Simulation summary

Within r²SCAN+D4, LaLuCu2O2Se2 (P4mm) is found to have a formation energy per atom of -2.18 eV per atom.
Ba6IrPdAg2 (R3) was studied in r²SCAN, where its formation energy per atom equals -0.25 eV per atom.
monoclinic HfSn2F8 (#12) was studied in r²SCAN+rVV10, where its formation energy per atom equals -3.16 eV per atom.
Within r²SCAN, rhombohedral SrPdPt2Ga4 (#166) is found to have a formation energy per atom of -0.70 eV per atom.
trigonal CaZn5Se2Te4 (#156) was studied in HSE, where its formation energy per atom equals -0.78 eV per atom.
Within r²SCAN+U, orthorhombic SrCu2O4 (#69) is found to have a formation energy per atom of -1.42 eV per atom.
Within r²SCAN+U, triclinic Mg4CoO5 (#2) is found to have a formation energy per atom of -2.69 eV per atom.
Within r²SCAN, cubic Co2TiGa (#225) is found to have a formation energy per atom of -0.51 eV per atom. In the lab, it shows a formation enthalpy of -216.8 kJ/mol (powder, 298 K, high-temperature direct synthesis calorimetry).
Within r²SCAN+U, tetragonal titanium(III) oxyfluoride (TiOF) (#92) is found to have a formation energy per atom of -3.38 eV per atom.
rock-salt CdTe (Fm-3m) was studied in r²SCAN+rVV10, where its formation energy per atom equals -0.40 eV per atom. Measurements on CdTe (zincblende, F-43m) find a formation enthalpy of -0.5224 eV/atom (300 K).
monoclinic CsTlCaO3 (#15) was studied in r²SCAN, where its formation energy per atom equals -1.78 eV per atom.
orthorhombic CsCuS4 (#19) was studied in r²SCAN+rVV10, where its formation energy per atom equals -0.55 eV per atom.
M-yttrium tantalate (#15) was studied in LDA (remark: doubtful: it includes the strain energy of another functional's geometry), where its formation energy per atom equals -3.66 eV per atom. As measured, it has a formation enthalpy of -3.571 eV/atom (powder, 298 K, oxide melt solution calorimetry).
tetragonal TiW2Ru5B2 (#127) was studied in r²SCAN, where its formation energy per atom equals -0.36 eV per atom.
MgHgO2 (R-3m) was studied in r²SCAN+rVV10, where its formation energy per atom equals -1.74 eV per atom.
Within r²SCAN+D3(BJ), monoclinic HfZrS3Te (#8) is found to have a formation energy per atom of -1.65 eV per atom.